Computed values

Calculations on LiFe6PdN2 (Cmme) with r2SCAN meta-GGA yield a maximum atomic magnetic moment μ_max of 3.05 μ_B, a volume magnetization μ0M of 1.76 T, a modulus of the electron spin polarization P(EF) of 62 % and a lowest energy among non-FM spin configurations, referenced to FM of 21 meV per magnetic atom.
Measurements on AlN (P63mc) find a volume of 10.43 Å³/atom (diffraction). Calculations on wurtzite AlN with MEAM (force field) yield a volume per atom of 10 A^3/atom.
With DFT (PBE), we obtain for Pb2VCl6 (Fm-3m) an enthalpy of formation of -1.0 eV/atom.
With HSE06 hybrid DFT, we obtain for LiPO3 (P2_12_12_1) a net spin moment of 0.0 Bohr magnetons per atom.